formula  space group  case  theory  V/N [A^3/atom]  expt.
tantalum cobalt silicide Ta4Co4Si7  I4/mmm, no. 139  -  r²SCAN  12.7  -
zinc arsenide Zn3As2  P4_2/nmc, no. 137  -  r²SCAN  20.3  volume = 20.33 Å³/atom (diffraction)
yttrium ruthenium silicide Y2RuSi2  P4/mbm, no. 127  -  r²SCAN  19.1  -
La2MgBi5 intermetallic  Cmmm, no. 65  -  r2SCAN+rVV10  30.1  -
LaNi5Ge2  Immm  -  r²SCAN  14.5  -
ruthenium vanadium oxide RuV2O6  P-1, no. 2  -  r2SCAN+U  10.1  -
magnesium mercury cadmium selenide MgHgCd2Se4  P222_1, no. 17  2/2 SL  PET-OMat-S+D3(BJ) (machine-learned potential)  28.2  -
potassium calcium fluoride K3Ca2F7  I4/mmm, no. 139  -  r2SCAN+rVV10  17.6  -
Sr2CuZnO4  P4/mmm  -1% biaxial strain in the (001) plane  GGA-PBEsol  15.3  -
ScNbFe4  F-43m  -  vdW-DF-cx  13.1  -
Lu3NiRh2 intermetallic  P4/mmm, no. 123  -  r²SCAN  18.2  -
TaCo3Ga2 intermetallic  P-3m1, no. 164  -  GGA-PBEsol  12.3  -
YLaAs2Te2  Pmc2_1, no. 26  1/1 SL  r²SCAN  27.4  -
NbRh3Al2 intermetallic  P4/mmm, no. 123  -  r²SCAN  14.0  -
scandium tin sulfide Sc2SnS5  Imm2, no. 44  -  r²SCAN  23.1  -
K3RbAg2Bi2 intermetallic  Pm, no. 6  -  HSE  37.6  -
zirconium selenide ZrSe3  Cmcm, no. 63  -  DFT-LDA  23.0  ZrSe3 (P21/m): volume = 23.89 Å³/atom (diffraction)
Cd2Zr2Zn intermetallic  I4/mmm, no. 139  -  GGA-PBEsol  19.3  -
ScCsGeSe3  P2_1/m, no. 11  -  r2SCAN+rVV10  29.8  -
Pb5SSe4  C2/m, no. 12  -  GGA-PBEsol  27.9  -
Ta2NbRh intermetallic  P4/mmm, no. 123  -  vdW-DF-cx  16.6  -
Mn6GePo4  P4/n, no. 85  -  r2SCAN+rVV10  26.2  -
ScZr2In intermetallic  P4/mmm, no. 123  -  r²SCAN  22.5  -
ScNi2Al  Fm-3m  -  GGA-PBEsol  13.4  -